Computed values

With GW (G0W0@PBE), we obtain for zinc-blende GaAs in F-43m (at 4 GPa) a computed bandgap energy of 1.46 eV. In the lab, GaAs (F-43m) at ambient pressure shows a band gap of 1.42 eV (300 K, bulk).
With PBEsol, we obtain for Zr$_3$C in No. 194 an electrical resistivity of a square nanowire 8 nm wide at 300 K of 53.5 uOhm cm.
Calculations on Na2F in P-3m1 with PW91 yield a heat of formation of -1.75 eV/atom.
With PBE, we obtain for Sr3Al2P4 in C2/c an atomic volume of 25.1 A^3/atom.
Calculations on Cu$_2$RhPt in No. 119 (in the PtAgCu$_2$ lattice) with PBEsol yield an average DOS within approximately ±0.2 eV of the Fermi level of 1.243 states/eV per atom, an average Fermi velocity of 1.913 10⁵ m/s, a spin polarization around the Fermi energy of -16.17 %, a largest atomic spin magnetic moment of 0.440 μ_B, a polarization-averaged intraband plasma energy of 3.750 eV and an in-plane Drude plasma frequency of 3.914 eV.
Calculations on ScTlO$_2$ in No. 166 with r²SCAN yield a computed minimum direct energy gap of 1.42 eV.
With PBEsol, we obtain for ZnPd(CN)2 in Cmcm a heat of formation of 0.27 eV/atom.
With r²SCAN+D4, we obtain for rock-salt HgTe in Fm-3m an E$_{compound}$ − E$_{competing}$ phases of 120 meV per atom.
Calculations on Mn$_2$F$_3$ in No. 164 with r²SCAN+U yield a mass density of 3.93 g/cm3 and an E$_{compound}$ − E$_{competing}$ phases of 212 meV per atom.
Calculations on Mg3BN3 in P63/mmc with r²SCAN yield an atomic volume of 12.4 A^3/atom. When it is measured, the volume is 12.46 Å³/atom (diffraction).
Calculations on Ti$_2$CN in No. 187 with PBEsol yield a (ρλ)_ab of 21.77 10⁻¹⁶ Ω m² and a ρ × λ parallel to the c axis of 7.398 10⁻¹⁶ Ω m².
Calculations on NaNGeO in No. 160 with MACE-MPA-0 (machine-learned potential) yield a lowest q = 0 optical phonon frequency ν$_{opt}$ (minus sign if imaginary) of 65.13 1/cm.